First-principles data

| compound | space group | case | method | average volume per atom [Å^3/atom] | expt. |
|---|---|---|---|---|---|
| Sr4Ru4O11 | Pm | - | r2SCAN meta-GGA | 12.8 | - |
| CsTlCrO4 | P21/m | - | r2SCAN meta-GGA | 19.6 | - |
| LiAg2O3 | Pmmn | - | r2SCAN meta-GGA | 11.8 | - |
| Hf2NbSe3Te3 | P3m1 | -1% biaxial strain in the (0001) plane | rev-vdW-DF2 | 25.6 | - |
| BaCaSb | P4/nmm | - | WC | 35.6 | - |
| Nb2MoAl12 | Cm | +1% uniaxial strain along [010] | GGA-PBEsol | 16.6 | - |
| Li4CuGa3 | P-4m2 | - | r2SCAN meta-GGA | 13.9 | - |
| Sr2IrTaO6 | I4/m | - | r2SCAN meta-GGA | 12.6 | - |
| Mn5FeAs4 | I222 | - | r2SCAN meta-GGA | 20.2 | - |
| CuPuH2Cl8 | P-1 | - | r2SCAN+rVV10 | 23.2 | - |
| LaYHgZn | F-43m | - | MS2 | 25.9 | - |
| ditellurium pentoxide (Te2O5) | P21/c | - | HSE06 hybrid DFT | 14.6 | Te2O5 (P21): volume 13.85 Å³/atom (diffraction) |
| ordered Cd0.25Hg0.75S0.25Te0.75 | Pmm2 | - | SOGGA11 | 35.9 | - |
| BaCaZnP2 | Cmc21 | - | r2SCAN+rVV10 | 24.5 | - |
| BaMgAsH | P3m1 | - | r2SCAN meta-GGA | 22.5 | - |
| Cs3Tm3PaS8 | R-3m | - | r2SCAN+rVV10 | 29.8 | - |
| Ba4PdAu | C2/c | - | r2SCAN+rVV10 | 46.0 | - |
| Ag2Au2In | C2/m | - | r2SCAN meta-GGA | 18.1 | - |
| Al5PBi2Sb2 | R3m | +1.6% biaxial strain in the (0001) plane | GGA-PBEsol | 29.0 | - |
| Ni6GeSi | P4/mmm | - | r2SCAN meta-GGA | 10.7 | - |
| CrNi6Ga | P4/mmm | - | r2SCAN meta-GGA | 11.0 | - |
| CuMgAuO2 | P21/c | - | r2SCAN meta-GGA | 11.1 | - |
| MgYZn4 | Immm | - | GGA-PBEsol | 18.1 | - |
| ordered CsK0.5Rb0.5Se | P-4m2 | - | GGA-PBEsol | 43.9 | - |